Calculated properties

With r²SCAN, we obtain for Cu4Zn5 (I4/mmm) a closest Cu–Cu contact distance of 2.54 angstrom and a Cu–Zn nearest-neighbor distance of 2.55 angstrom.

Calculations on C₂₈H₂₈CuN₂O₈ (#2) with r2SCAN+rVV10 yield an absolute value of eQV_zz/h at the copper nucleus of 60.0 MHz and a highest-frequency Cu NQR line of 30.2 MHz.

Calculations on P63/mmc AuSn(10-10) on Pnma YCuS2(100) with r2SCAN+rVV10 (remark: this method failed a lab check: work of separation) yield a W_sep of 0.564 J/m2.

With r²SCAN, we obtain for NiCuAuZn (#47) an electrical resistivity at 300 K of 5.4 μΩ-cm.

Calculations on hR24-tungsten triboride (#166) with SG4 yield a C33 of 481.9 GPa, a C44 of 280.9 GPa, a Poisson's ratio (Hill) of 0.178, a v_L (polycrystal) of 8.017 km s⁻¹, a transverse sound velocity v_t of the polycrystalline aggregate of 5.018 km s⁻¹ and a θ_D^el of 789.2 K.

Calculations on holes in Sc₂SiO₄(CO₃) (#2) with HSE06 + SOC (remark: The holes are so heavy that they may hop rather than move in bands, which the calculation assumes) yield a 900 K Seebeck coefficient when doped to 1e+18 carriers per cubic centimeter of 802 μV K⁻¹, a 900 K Seebeck coefficient when doped to 1e+19 carriers per cubic centimeter of 604 μV K⁻¹, a 900 K Seebeck coefficient when doped to 1e+20 carriers per cubic centimeter of 405 μV K⁻¹ and a 900 K Seebeck coefficient when doped to 1e+21 carriers per cubic centimeter of 204 μV K⁻¹.

Calculations on Cs₂Ga₂Te₅ (#15) with GGA-PBEsol yield a volume of 39.6 Å³/atom.

Calculations on SrCuGa₃ (#107) with r²SCAN yield an absolute value of eQV_zz/h at the copper nucleus of 6.29 MHz and a highest-frequency Cu NQR line of 3.15 MHz.

With HSE06, we obtain for CoSi₂(111)/Si(111) interface (type A) with Pt substituted for Co (1.95×10¹⁴ per cm²) (remark: another sort of site lies lower; the contact is strongly strained; an idealized interface; the same calculation in r2SCAN failed its lab check) an interface segregation energy with respect to a bulk-like site in CoSi₂ of 0.54 eV.

Calculations on HoIrSn (#189) with r²SCAN yield a ⟨ε_2^inter⟩ (800–2500 nm) of 23.

With r2SCAN+rVV10, we obtain for PdSnS4 (C2/m) a rigidity modulus of 27.3 GPa, a Young's modulus (Y) of 68.1 GPa, a Poisson's ratio of 0.25, a density ρ of 4.74 g/cm^3, a modulus of hydrostatic compression of 35.0 GPa and a universal anisotropy factor A_U of 3.8.

Experimentally, CdCr2O4 (Fd-3m) has a volume of 11.34 Å³/atom (diffraction). With r²SCAN, we obtain for spinel cadmium dichromium tetraoxide (#227) a volume of 11.4 Å³/atom.

With HSE06, we obtain for Ni₅MnO₄(BO₃)₂ (#26) a calculated bandgap energy of 0.00 eV.

Calculations on the (001) surface of Zr8Au (I4/mmm) (8.4 Å film) with HISS yield a work function φ of 3.57 eV.

With r2SCAN+rVV10, we obtain for monolayer MoSSe (Se side down) on Ga(010) an unrelaxed W_sep of 0.313 J/m2, an equilibrium interlayer distance d_eq of 3.497 angstrom and a contact work function of 4.893 eV.

With r2SCAN+rVV10, we obtain for Na₂HgGeBr₆ (#146) an in-plane electron effective mass m*_ab of 0.94 mₑ.

Calculations on a Zr(Ac) center in Ac₃Si₂S₈I (#15) (site 8f at 0.2 0.38 0.68, in the growth that favours it most) with r2SCAN+rVV10 with HSE06 band edges yield a formation energy in the +1 charge state with the Fermi level at the valence band maximum of -0.33 eV, a formation energy in the 0 charge state with the Fermi level at the valence band maximum of 1.73 eV, a formation energy in the -1 charge state with the Fermi level at the valence band maximum of 4.88 eV, a formation energy in the -2 charge state with the Fermi level at the valence band maximum of 9.08 eV and a formation energy in the -3 charge state with the Fermi level at the valence band maximum of 13.24 eV.

With r²SCAN, we obtain for Ca₄RhAg (#15) an avg. Bader charge (Ca) of 1.17 e, an avg. Bader charge (Rh) of -2.39 e and an avg. Bader charge (Ag) of -2.29 e.

Calculations on Ca₂Pd₄Zn₃ (#64) with r²SCAN yield a partial DOS of Ca 3d states at E_F per eV and Ca atom of 0.27, a partial DOS of Pd 4d states at E_F per eV and Pd atom of 0.12 and a partial DOS of Zn 3d states at E_F per eV and Zn atom of 0.006.

With r²SCAN, we obtain for Mg3HgS4 (P-43m) an electron band mass of 0.24 mₑ.

With GGA-PBEsol, we obtain for Zr₆Pb₃C₄ (#187) a rigidity modulus of 74 GPa and a Young's modulus (Y) of 184 GPa.

With HSE06+BSE, we obtain for a two-dimensional structure of PbZnTe₂ (#160) (1 layer) an E_b (lowest direct exciton) of 0.414 eV and a lowest optically allowed excitonic transition energy of 1.728 eV.

Calculations on AgInC₄P₂N₂ (#35) with DD-PBE0 yield a calculated minimum direct energy gap of 6.041 eV.

With r2SCAN+U, we obtain for NiU₂O₆ (#150) (at 600 K) a cubic-to-harmonic force ratio in percent at classical thermal displacements of 20, a 100 × τ_4ph⁻¹/τ_total⁻¹ for heat-carrying modes of 5 and a percent of lattice heat conduction due to interband phonon tunneling of 23.